| crystal | space group | method | bulk modulus [GPa] | measured |
|---|---|---|---|---|
| Pb₃HgS₄ | P4/mmm, No. 123 | PET-OMAD-S (machine-learned potential) | 55 | - |
| barium vanadium trisulfide (BaVS₃) | Cc, No. 9 | r²SCAN | 36 | - |
| BaCuAl | P2₁3, No. 198 | r²SCAN | 42 | - |
| K₃Bi₃Ti₄V₂O₁₈ | Pm, No. 6 | r²SCAN | 68 | - |
| Hg₄CdS₅ | P3m1, No. 156 | r2SCAN+rVV10 | 62 | - |
| Pd₂Zn₃ | R-3m, No. 166 | r²SCAN | 138 | - |
| cristobalite-type boron arsenate | - | r²SCAN | 58 | bulk modulus = 49 GPa (powder, high-pressure X-ray diffraction) |
| CdInPS | R3m, No. 160 | r²SCAN | 64 | - |